| formula | space group | case | expt. | theory | remark | result |
|---|---|---|---|---|---|---|
| VNi₂/CdSe(10-10) metal-semiconductor junction | - | - | - | r2SCAN meta-GGA | - | interface energy E_int 1.05 J m-2 |
| CaIn₂Ga | P4/mmm | - | - | r2SCAN meta-GGA | - | CIELAB lightness L* 93; redness (a*) 0.00; b* 1; metric chroma C*ab 1 |
| Fr5CuO2Te | P4/mmm | - | - | r2SCAN+D3(BJ)-ATM | doubtful | hole eff. mass (directional harmonic avg.) 2.208 m_e |
| tetragonal barium titanium oxide | P4mm | Ti self-interstitial (Tiᵢ) | - | r2SCAN with HSE06 band edges | further charges may be stable; By its imaginary polar vibration the perfect crystal would distort at 0 K, and these numbers are for the undistorted form | number of unpaired electrons (q = +4) 0.00; number of unpaired electrons (q = +3) 1 |
| ordered Cs₂Cd₀.₅Zn₀.₅Ge | C2/m | ε_biax = +3% in the (001) plane | - | r2SCAN meta-GGA | - | hole eff. mass (directional harmonic avg.) 0.773 m_e; strain-induced change in total energy 4.574 meV atom⁻¹; mean in-plane normal stress in the tension-positive convention 0.598 GPa |
| LiGdCl4 | I41/a | - | - | r2SCAN meta-GGA | - | mean local plus induced spin moment per Gd atom 7 Bohr magnetons |
| YAg₂BiS₄ | P2/m | - | - | r2SCAN meta-GGA | without LO-TO splitting | ω_max(Γ) 275 1/cm |
| Sm₂Tl | Pmmn | - | - | r2SCAN meta-GGA | - | imaginary part of the interband dielectric function at 3 eV 13; imaginary part of the interband dielectric function at 5 eV 6.0 |
| ZrPtGe(001) [Pnma] on top of TiO₂(110) [P4₂/mnm] | - | - | - | r2SCAN+rVV10 | - | closest atomic contact across the interface 2.06 Å; dipole-induced potential shift at the interface -1.16 eV |
| Si (silicon) | P2₁/m | - | - | r2SCAN meta-GGA | - | lowest q = 0 optical phonon frequency ν_opt (minus sign if imaginary) 89.39 1/cm |
| orthorhombic YTiO₃ | - | - | saturation moment per atom 0.166 μB (single crystal) | r2SCAN+U | - | magnetic polarization J 0.20 T |
| baddeleyite (zirconium oxide) | - | La-La pair (La_{Zr}–La_{Zr}) | - | HSE06 hybrid DFT | the host may rearrange around La_Zr–La_Zr(0) | metastable transition level ε(0/+) measured from the VBM 0.19 eV; metastable transition level ε(0/+) measured down from the CBM 5.01 eV; metastable transition level ε(−/0) measured from the VBM 1.45 eV; metastable transition level ε(−/0) measured down from the CBM 3.75 eV |